At the r2SCAN level, As on the Ga site next to substitutional B on the Ga site in gallium arsenide shows a complex binding energy (isolated defects minus complex) for As_Ga²⁺ + B_Ga⁰ ⇌ (As_Ga-B_Ga)²⁺ of 0.01 eV, a complex binding energy (isolated defects minus complex) for As_Ga⁺ + B_Ga⁰ ⇌ (As_Ga-B_Ga)⁺ of 0.10 eV and a complex binding energy (isolated defects minus complex) for As_Ga⁰ + B_Ga⁰ ⇌ (As_Ga-B_Ga)⁰ of 0.16 eV.

According to r2SCAN, PtSc₂B₆ (space group Pbam) has a real dielectric function ε1(633 nm) of 5.8 and a dielectric loss factor ε″ at 633 nm wavelength of 13.

In the lab, In (I4/mmm) shows a volume of 26.02 Å³/atom (diffraction). At the PBEsol+D3(BJ) level, indium (space group Pm3̄n) shows a mean atomic volume of 24.6 Å³ per atom.

According to r²SCAN+rVV10, AmCuRb₂Cl₆ (space group C2/m) has a shortest Cu–Cl bond length of 2.43 Å, a shortest Am–Cl bond length of 2.72 Å and a shortest Rb–Cl bond length of 3.32 Å.

According to r2SCAN, Sn₂Au₂PtSb₂ (space group C2/m) has a Sn-site Vzz of 18.3 ×10²¹ V/m², a Sn quadrupolar asymmetry parameter ηQ of 0.04, a Sb-site Vzz of 8.54 ×10²¹ V/m², a Sb quadrupolar asymmetry parameter ηQ of 0.15, a magnitude of the Sb quadrupole coupling constant of 112 MHz and a Sb NQR frequency ν_NQR (highest line) of 33.5 MHz.

At the r2SCAN level, the 99Ru Mössbauer spectrum of RuSr₃C₄ (space group C2/m) shows an isomeric shift of ruthenium referred to Ru metal of -0.11 mm/s, a Ru quadrupole coupling constant of -2.21 mm/s, a Ru-site Vzz of -28.6 ×10²¹ V/m² and a Ru quadrupolar asymmetry parameter ηQ of 0.19.

According to r2SCAN, AuNi₂Sc₆ (space group Immm) has a mean Bader atomic volume of scandium of 14.7 Å3, a mean Bader atomic volume of nickel of 24.7 Å3 and a mean Bader atomic volume of gold of 38.0 Å3.

Experiment gives unstrained La4Ti3O12 (R-3) a volume of 12.33 Å³/atom (diffraction). At the PBEsol level, La4Ti3O12 (space group R-3) (+1.6% biaxial strain in the (0001) plane) shows a mean atomic volume of 12.3 Å³ per atom.